First-principles data

formula, symmetry, system, observed, method, remark, result
monoclinic Mn₂Li₆O₅F₃, C2/m, -, -, r²SCAN+U, -, calculated density 3.58 g cm⁻³; decomposition energy (negative if stable) 23 meV/atom
a-Al₀.₄Zn₀.₃₇Si₀.₂₃O₁.₄₃, -, -, -, r²SCAN+rVV10, a learned potential made the glass, mass density (ρ) 3.688 g cm⁻³; Young's modulus 103.720 GPa; average cation coordination number 4.260; average bond length d_avg 1.831 Å; formation energy -2.644 eV per atom
BiMoO4, Cmcm, -, -, vdW-DF3-opt2, -, calculated density 7.49 g cm⁻³; decomposition energy (negative if stable) -1 meV/atom; total density of states (TDOS) at EF 0.20 per eV per atom
tetragonal Al₂Co₁₁La, I4̄2m, -, -, r2SCAN, -, calculated density 7.67 g cm⁻³; decomposition energy (negative if stable) 51 meV/atom; cohesive energy per atom 4.62 eV per atom; total density of states (TDOS) at EF 0.78 per eV per atom
hexagonal Mg₅Si, P6̄2m, -, -, r2SCAN, -, calculated density 2.00 g cm⁻³; decomposition energy (negative if stable) 186 meV/atom; cohesive energy per atom 2.12 eV per atom; total density of states (TDOS) at EF 0.30 per eV per atom
amorphous Ge19Se81, -, -, -, r²SCAN+rVV10, a learned potential made the glass, mass density (ρ) 4.173 g cm⁻³; Young's modulus 12.316 GPa; average CN 2.380; average bond length d_avg 2.375 Å; formation energy -0.086 eV per atom
a-Ge₃₂Sb₁₆Se₃₁Te₂₁, -, -, -, r²SCAN+rVV10, a learned potential made the glass, mass density (ρ) 5.247 g cm⁻³; Young's modulus 26.134 GPa; average CN 2.847; average bond length d_avg 2.621 Å; formation energy -0.058 eV per atom
Ca3Ag2Ga9, Immm, -, -, r2SCAN, -, calculated density 5.94 g cm⁻³; decomposition energy (negative if stable) 1 meV/atom; cohesive energy per atom 3.11 eV per atom; total density of states (TDOS) at EF 0.17 per eV per atom
amorphous Ta50Ir50, -, -, -, r2SCAN, a learned potential made the glass; some cells are partly ordered, mass density (ρ) 18.6 g cm⁻³
orthorhombic Zn₃NiLa₃, Imm2, -, -, r2SCAN, -, calculated density 6.52 g cm⁻³
FeSb2, Pnnm, no spin, "FeSb2 (marcasite, Pnnm): density 8.27 g/cm³ (from X-ray cell)", r2SCAN, -, calculated density 8.36 g cm⁻³; cohesive energy per atom 3.12 eV per atom
hexagonal CrSr₃S₅, P6₃/mcm, -, -, r2SCAN, -, calculated density 3.97 g cm⁻³; decomposition energy (negative if stable) 110 meV/atom; cohesive energy per atom 4.44 eV per atom; total density of states (TDOS) at EF 0.07 per eV per atom
orthorhombic In₅Te, Cmmm, -, -, r2SCAN, -, calculated density 6.82 g cm⁻³
B₂₃Co₃₉Fe₂₁Zr₁₇ metallic glass, -, -, -, r2SCAN, a learned potential made the glass, mass density (ρ) 7.49 g cm⁻³
Ni₆₃P₁₆Ti₂₁ metallic glass, -, -, -, r2SCAN, a learned potential made the glass, mass density (ρ) 7.28 g cm⁻³
monoclinic indium orthoniobate, -, -, -, r2SCAN, -, calculated density 6.22 g cm⁻³; decomposition energy (negative if stable) -54 meV/atom; cohesive energy per atom 5.88 eV per atom
amorphous Hf60La40 oxide, -, -, -, r²SCAN+rVV10, a learned potential made the glass, mass density (ρ) 7.99 g cm⁻³
tetragonal YTe₂, P4/nmm, -, -, r²SCAN+rVV10, -, calculated density 6.59 g cm⁻³; decomposition energy (negative if stable) 40 meV/atom; cohesive energy per atom 4.49 eV per atom; total density of states (TDOS) at EF 0.16 per eV per atom
orthorhombic In₃S₄, Cmmm, -, -, r2SCAN, -, calculated density 4.928 g cm⁻³; mean nearest-neighbour (NN) spacing 2.648 Å; unit-cell edge length a 7.802 Å; lattice constant b 10.66 Å; lattice parameter c 3.829 Å; average nearest-neighbor distance at the 6-coordinate In site 2.688 Å
hexagonal ThInY₂N₂, P6₃/mmc, -, -, PBEsol, -, calculated density 7.86 g cm⁻³; decomposition energy (negative if stable) 40 meV/atom; total density of states (TDOS) at EF 0.29 per eV per atom
HoTi3Sn, P4/nmm, -, -, r2SCAN, -, calculated density 6.71 g cm⁻³; decomposition energy (negative if stable) 30 meV/atom; total density of states (TDOS) at EF 0.94 per eV per atom
tetragonal HfBaN₂, P4/nmm, -, "a = 4.128, c = 8.382 Å (powder, diffraction)", r2SCAN, -, calculated density 7.966 g cm⁻³; mean nearest-neighbour (NN) spacing 2.229 Å; unit-cell edge length a 4.132 Å; lattice parameter c 8.395 Å; average nearest-neighbor distance at the 5-coordinate Hf site 2.145 Å
orthorhombic MgAcH₅, Cmcm, -, -, r2SCAN, -, calculated density 5.63 g cm⁻³
a-Ge₈Sb₃₆Te₅₆, -, -, -, r²SCAN+rVV10, a learned potential made the glass, mass density (ρ) 5.80 g cm⁻³
Sr2YCu3O7, Pmmm, -, -, r2SCAN, -, calculated density 5.83 g cm⁻³; decomposition energy (negative if stable) 19 meV/atom; cohesive energy per atom 5.10 eV per atom; total density of states (TDOS) at EF 0.18 per eV per atom
Sr2BeO3, C2/c, -, -, r2SCAN, -, calculated density 4.38 g cm⁻³; decomposition energy (negative if stable) 83 meV/atom; cohesive energy per atom 5.55 eV per atom
rhombohedral GaIn₃O₆, R3̄, nonmagnetic calculation, -, r2SCAN, -, calculated density 6.94 g cm⁻³; cohesive energy per atom 4.60 eV per atom
amorphous La82Zr18 oxide, -, -, -, r²SCAN+rVV10, a learned potential made the glass, mass density (ρ) 6.16 g cm⁻³
GeS2, P42/nmc, -, "GeS2 (orthorhombic, Fdd2): density 2.94 g/cm³ (287 K)", optB86b-vdW, -, calculated density 3.33 g cm⁻³; decomposition energy (negative if stable) 22 meV/atom
In2Al3P4As, R3m, -, -, r2SCAN, -, calculated density 3.676 g cm⁻³; mean nearest-neighbour (NN) spacing 2.434 Å; unit-cell edge length a 4.014 Å; lattice parameter c 49.47 Å; average nearest-neighbor distance at the 4-coordinate Al site 2.421 Å
caesium silver indium chloride double perovskite, -, -, "a = 10.481 Å (cubic double perovskite (elpasolite), powder XRD)", PBEsol, -, calculated density 4.163 g cm⁻³; mean nearest-neighbour (NN) spacing 2.773 Å; unit-cell edge length a 10.38 Å; average nearest-neighbor distance at the 6-coordinate In site 2.532 Å
a-Si₀.₆₂Al₀.₂₃Ta₀.₁₅OxNy (N/(N+O) = 0.1), -, -, -, a learned potential, -, mass density (ρ) 3.232 g cm⁻³; number density (ρN) 69.512 atoms/nm³; average cation coordination number 4.161